Calculated properties

HfTa2O4N2 in C2/c; DFT (PBE); computed min. direct gap 2.53 eV
AlGdO3 perovskite in Pnma; hybrid DFT (HSE06); computed min. direct gap 6.92 eV; crystal density 7.45 g cm⁻³ [experiment: optical gap = 7.08 eV (host exciton energy), density = 7.4 g/cm³ (perovskite, theoretical full density)]
NOCl in Pnma; hybrid DFT (HSE06); computed min. direct gap 3.23 eV
zinc-blende GaP; hybrid DFT (HSE06); computed min. direct gap 2.80 eV [experiment: smallest direct gap = 2.78 eV (zincblende, 300 K)]
LaTlSe3 in Pmmn; hybrid DFT (HSE06); computed min. direct gap 1.36 eV
ZnMg2N2 in P3m1; DFT (r2SCAN); computed min. direct gap 1.09 eV
SbTeI in P3m1; hybrid DFT (HSE06); computed min. direct gap 1.24 eV
sperrylite (PtAs2); hybrid DFT (HSE06); computed min. direct gap 1.44 eV
KBF4 in P4/n; DFT (r2SCAN); computed min. direct gap 9.28 eV
CuScS2 in P3m1; hybrid DFT (HSE06); computed min. direct gap 2.68 eV [experiment: smallest direct gap = 2.3 eV (optical absorption)]
PtCaH6 in F-43m; hybrid DFT (HSE06); computed min. direct gap 4.86 eV
BaNiP2 in Cmcm; hybrid DFT (HSE06); computed min. direct gap 0.67 eV
Bi2MgSrCs2 in Pmc21; hybrid DFT (HSE06); computed min. direct gap 0.73 eV
ZrLi2S3 in C2/c; hybrid DFT (HSE06); computed min. direct gap 2.05 eV
AuCsBr2Cl in I4/mmm; hybrid DFT (HSE06); computed min. direct gap 0.80 eV
TeO2 in P-421c; hybrid DFT (HSE06); computed min. direct gap 4.75 eV; computed Eg (with SOC) 4.59 eV; crystal density 5.12 g cm⁻³; decomposition energy (negative if stable) 24 meV/atom [experiment: TeO2 (P41212): density = 6.02 g/cm³ (298 K); TeO2 (alpha-TeO2 (paratellurite), P41212): smallest direct gap = 3.79 eV (powder, diffuse reflectance spectroscopy); TeO2 (α, P41212): optical gap = 3.75 eV]
SrH2 in Fm-3m; hybrid DFT (HSE06); computed min. direct gap 4.05 eV
AgCa2PCl2 in P63/mmc; hybrid DFT (HSE06); computed min. direct gap 1.70 eV
K2PaSbO6 in Fm-3m; hybrid DFT (HSE06); computed min. direct gap 5.22 eV
NaAsTe2 in C2/c; hybrid DFT (HSE06); computed min. direct gap 1.28 eV; crystal density 4.61 g cm⁻³
Mo2PoO8 in P-3m1; hybrid DFT (HSE06); computed min. direct gap 4.71 eV
CsLuSeBr2 in Pnma; hybrid DFT (HSE06); computed min. direct gap 3.87 eV
Cd2Ge3O8 in C2/m; DFT (r2SCAN); computed min. direct gap 2.53 eV
chalcocyanite (CuSO4); r²SCANh; computed min. direct gap 2.94 eV; crystal density 3.92 g cm⁻³ [experiment: density = 3.89 g/cm³ (chalcocyanite, calculated from the cell, X-ray cell)]
Al2CuPN4 in I-4; hybrid DFT (HSE06); computed min. direct gap 4.13 eV
TaCu2RbSe4 in Ama2; DFT (r2SCAN); computed min. direct gap 1.98 eV
CuFeC3N3 in P-1; DFT (r2SCAN); computed min. direct gap 0.83 eV
spinel CrLiGeO4 in Imma; hybrid DFT (HSE06); computed min. direct gap 4.95 eV
Na2CdC2O6 in R-3; hybrid DFT (HSE06); computed min. direct gap 5.78 eV
AgCrSe2 in R3m; r²SCAN+rVV10; computed min. direct gap 1.32 eV [experiment: AgCrSe2 (R3m): smallest direct gap = 0.84 eV (film, 100 nm, optical absorption edge)]
BaTiO3 in Cmcm; r²SCANh; computed min. direct gap 5.00 eV; crystal density 4.33 g cm⁻³; decomposition energy (negative if stable) 60 meV/atom [experiment: BaTiO3 (P4mm): density = 6.017 g/cm³; BaTiO3 (tetragonal, P4mm): smallest direct gap = 3.13 eV (single crystal, 298 K, from k^2 extrapolation, optical absorption edge)]
tetragonal CaRbF3; hybrid DFT (HSE06); computed min. direct gap 8.79 eV [experiment: CaRbF3 (Pm-3m): band gap = 10.9 eV]